{"formula": "FeGa", "sg": "R-3m", "xc": "r2SCAN", "avg. Bader charge (Fe) [e]": 0.04, "avg. Bader charge (Ga) [e]": -0.04}
{"formula": "NiSiF6", "sg": "R-3", "xc": "r²SCAN+U", "bulk modulus K [GPa]": 44}
{"formula": "RbPbI3", "sg": "I4/mcm", "case": "on the lattice of CsPbI3", "xc": "LDA", "remark": "without LO-TO splitting", "top zone-centre optical mode [cm^-1]": 118}
{"formula": "Sn3In4Mg", "sg": "Immm, No. 71", "xc": "r2SCAN", "plasma frequency [eV]": 7.43, "rms Fermi velocity ⟨v_F²⟩^(1/2) [×10⁵ m/s]": 11.4, "ρλ [×10⁻¹⁶ Ω m²]": 10.9, "minimum plasma energy ħω_p [eV]": 6.11, "maximum plasma frequency [eV]": 8.25, "ρ0λ along the best axis [×10⁻¹⁶ Ω m²]": 8.76}
{"formula": "L12 Ni3Si", "xc": "r2SCAN", "unscreened Drude plasma frequency ħω_p [eV]": 1.99, "lowest bulk plasmon energy [eV]": 20.28, "Q_LSP (−ε′/ε″) at 633 nm": 0.44, "solar absorptance of an opaque sample [%]": 34, "T_vis of a 10 nm film [%]": 17, "mean ε2 over 800–2500 nm (interband only, no Drude term)": 53}
{"formula": "Dy2OS2", "sg": "Pnma, No. 62", "xc": "r2SCAN", "effective hole mass parallel to a [m_e]": 0.79, "m*h,∥c [m_e]": 2.5, "mh* (∥ b) [m_e]": 2.9}
{"formula": "Be5MgS4Te2", "sg": "P3m1", "xc": "HSE06", "calculated band gap [eV]": 2.28}
{"formula": "C8H7KO2Se", "sg": "P21/c, No. 14", "xc": "r²SCAN+SOC", "energy separation of the spin-split valence bands [meV]": 0.00, "spin-splitting coefficient αVB [eV Å]": 0.00, "conduction band spin-splitting energy [meV]": 0.00, "spin-splitting parameter α of the conduction band [eV Å]": 0.00}
{"formula": "Ag2BaAs2", "sg": "I4/mmm, No. 139", "measured": "volume 23.02 Å³/atom (295 K, diffraction)", "xc": "PBEsol", "volume [Å3/atom]": 22.5}
{"formula": "Rh2Mn2Ti2GeSi", "sg": "P-4m2, No. 115", "xc": "r2SCAN", "Ge 4s electron count per atom (filled states)": 1.3, "occupied Ge 4s band center relative to the valence band maximum [eV]": -10.33, "Ge 4p electron count per atom (filled states)": 3.1, "occupied Ge 4p band center relative to the valence band maximum [eV]": -4.62, "Si 3p electron count per atom (filled states)": 3.0, "occupied Si 3p band center relative to the valence band maximum [eV]": -4.58}
{"formula": "AlGeP", "sg": "P3m1, No. 156", "case": "(11-20) surface, 9.8 Å thick", "xc": "TM", "calculated lowest direct bandgap [eV]": 0.501}
{"formula": "Co3Pd5", "sg": "P4/mmm", "xc": "r2SCAN", "bulk modulus K [GPa]": 181}